First-principles data

Within r2SCAN+rVV10 with HSE06 band edges, Fm-3m LiF(100) on Fd-3m CoAl2O4(100) is found to have a valence offset (film less substrate) of -2.30 eV and a conduction offset (film less substrate) of 4.46 eV.

ordered Hf0.5Ti0.5SSe (P-3m1, no. 164) was studied in rev-vdW-DF2, where its volume equals 22 Å³/atom.

Within r2SCAN+rVV10, a-Hf0.4Ba0.34La0.26O1.53 (remark: a learned potential made the glass; this method failed its lab check; its conductivities tend to be low) is found to have a Allen-Feldman thermal conductivity (100 K) of 0.356 W/(m K), a Allen-Feldman thermal conductivity (150 K) of 0.457 W/(m K), a Allen-Feldman thermal conductivity (200 K) of 0.526 W/(m K), a Allen-Feldman thermal conductivity (250 K) of 0.573 W/(m K), a Allen-Feldman thermal conductivity (400 K) of 0.643 W/(m K) and a Allen-Feldman thermal conductivity (500 K) of 0.664 W/(m K).

HfV8W3 (P3m1, no. 156) was studied in r2SCAN, where its nearest neighbours (V–V) equals 2.45 Å, its nearest neighbours (V–W) equals 2.82 Å and its nearest neighbours (Hf–V) equals 2.93 Å.

The 119Sn Mössbauer spectrum of Li2Sn5 (P4/mbm, no. 127) was studied in r2SCAN, where its mean isomer shift against CaSnO3 or SnO2 equals 2.40 mm/s.

Experimentally, ErBr3 (FeCl3 type, R-3) has a density of 4.93 g/cm³. Within r2SCAN+rVV10, erbium bromide (C2/m, no. 12) (remark: 4f levels left out) is found to have an energy above hull of 0.0 meV/atom and a density of 5.05 g/cm³.

Within HSE06, Vac_N-O_N in β-silicon nitride (remark: the host may rearrange around O_N–v_N(-4); O_N–v_N(-4) may not be converged; shallow levels aren't counted) is found to have a lowest stable charge of -4 e.

Within r2SCAN+rVV10, antimony sulfobromide (Pnma, no. 62) is found to have a powder d of 0.00 pm/V and a largest d with pump and harmonic polarised alike of 0.00 pm/V.

mawsonite Cu6Fe2SnS8 (at T = 300 K) was studied in r2SCAN, where its frequency below which heat is carried in 100 nm grains (50%) equals 45 cm-1 and its frequency below which heat is carried in 100 nm grains (90%) equals 79 cm-1.

ZnIn4P4S (R3m) was studied in PBEsol, where its lowest optical phonon at the zone centre (negative if imaginary) equals 36.64 cm⁻¹.

V2C(111) covered by CuAu(101) was studied in r2SCAN+rVV10, where its work of separation equals 2.80 J/m², its work of adhesion (at most twice the metal's surface energy) equals 2.80 J/m², its contact angle equals 7 degrees and its spacing equals 1.66 Å.

BAs3O6 (P-1, no. 2) was studied in HSE06, where its volume equals 19 Å³/atom.

Within HSE06, LaGa2Br5 (C2/c, no. 15) is found to have a calculated least direct gap of 3.15 eV and a calculated band gap with spin-orbit coupling of 3.12 eV.

In the lab, CuS0.5O2.5 (alloy, C2/m) shows a saturation moment per atom of 0.0575 μB (along b, 1.5 K, neutron diffraction). Within vdW-DF2, dolerophanite (copper oxysulfate) (remark: in its own antiferromagnetic order) is found to have a net magnetic moment of 0.0 μB/atom.

Within r2SCAN with HSE06's shift, amorphous Ge31Si9Te43S17 (remark: a learned potential made the glass; this method failed a lab check: Tauc gap, between like materials) is found to have a calculated Tauc gap of 0.657 eV.

Within r2SCAN+rVV10, C4H8N10O4 (P2_1/c, no. 14) is found to have an electrons per atom (filled shells, C 2p) of 1.7, a band centre from the valence band top (filled shells, C 2p) of -6.14 eV, an electrons per atom (filled shells, H 1s) of 0.4, a band centre from the valence band top (filled shells, H 1s) of -8.15 eV, an electrons per atom (filled shells, O 2p) of 4.7 and a band centre from the valence band top (filled shells, O 2p) of -3.08 eV.

Within r2SCAN+U, AcMnO4 (I4_1/amd, no. 141) is found to have a hole mass (in the ab plane) of 14 m_e and a hole mass (along c) of 0.76 m_e.

Within r2SCAN+rVV10, Pm-3n Nb3Te(110) on Pnma ZrGe(010) is found to have a work of separation of 4.24 J/m², a shortest distance across of 2.60 Å and a contact potential of -0.07 eV.

Nb2W5 (R-3m) was studied in r2SCAN, where its field gradient Vzz (Nb) equals 0.08 ×10²¹ V/m², its field gradient's asymmetry (Nb) equals 0.00, its quadrupole coupling size (Nb) equals 0.648 MHz and its highest NQR line (Nb) equals 0.108 MHz.

A Vac_Al center in CaAl2Te4 (P4/nbm, no. 125) (2d site at (0.75, 0.25, 0.5), at the chemical potential limit giving the lowest defect formation energy) was studied in r2SCAN+rVV10 with HSE06 band edges (remark: further charges may be stable), where its formation energy with Fermi level at valence band top (charge +1) equals 1.17 eV, its formation energy with Fermi level at valence band top (charge -1) equals 2.62 eV, its formation energy with Fermi level at valence band top (charge -2) equals 3.74 eV and its formation energy with Fermi level at valence band top (charge -3) equals 5.07 eV.

Pd2Au3Zn4 (C2/m) was studied in r2SCAN, where its wavelength (dip in reflectance) equals 400 nm and its reflectance (dip in reflectance) equals 39 %.

Within PET-OMAD-S (machine-learned potential), HfZr2Pt3In3 (Amm2, no. 38) is found to have a shear modulus (Hill average) of 56.67 GPa, a Young's modulus (Hill average) of 150.8 GPa, a Poisson's ratio (Hill average) of 0.330, a longitudinal speed of sound in a polycrystal of 4.224 km/s, a transverse speed of sound in a polycrystal of 2.128 km/s and an elastic Debye temperature of 266.1 K.

LaPd9Au3 (C2/m, no. 12) was studied in r2SCAN, where its formation energy equals -0.3 eV/atom.

HfSeH2 (Pmn2_1, no. 31) (-2% uniaxial strain parallel to [100]) was studied in r2SCAN+SOC, where its calculated smallest direct gap equals 0.559 eV.